Simulation summary

Fe$_3$CdAlB$_3$ (space group Cmcm, No. 63) by r2SCAN → calculated electronic band gap 0.00 eV
MoS2, sheet, +1.2% biaxial strain in its plane by HSE06@PBE → calculated electronic band gap 1.95 eV
SrBiO$_2$Cl (space group P2$_1$/m, No. 11) by G0W0 with spin-orbit coupling → calculated electronic band gap 5.17 eV [experiment: SrBiO2Cl (Cmcm): band gap = 3.5 eV (powder)]
Dion–Jacobson CsBa$_2$Nb$_3$O$_{10}$ by DD-r²SCANH with spin-orbit coupling → calculated electronic band gap 3.60 eV [experiment: band gap = 3.25 eV (powder, diffuse reflectance)]
Cs$_2$Hg$_3$I$_8$ (space group Cm, No. 8) by HSE06 → calculated electronic band gap 2.61 eV
IrPt$_3$ (space group Pm$\bar{3}$m, No. 221) by PBEsol → calculated electronic band gap 0.00 eV
GaTeBr (space group Pnnm, No. 58) by HSE06 → calculated electronic band gap 2.92 eV
rocksalt CaSe (space group Fm$\bar{3}$m, No. 225) by GW (G0W0 from PBE) → calculated electronic band gap 3.58 eV [experiment: band gap = 3.85 eV (NaCl type, single crystal, 2 K, indirect, X conduction band to Gamma valence band)]
half-Heusler TiPtGe (space group F-43m) by HSE06 → calculated electronic band gap 1.67 eV
CsNa2BeCl5 (space group I4/mcm) by HSE06 → calculated electronic band gap 6.01 eV
Rb$_3$BiSe$_3$ (space group P2$_1$3, No. 198) by r²SCAN+rVV10 → calculated electronic band gap 2.40 eV
MgWN$_2$ (space group P6$_3$/mmc, No. 194) by HSE06 → calculated electronic band gap 1.61 eV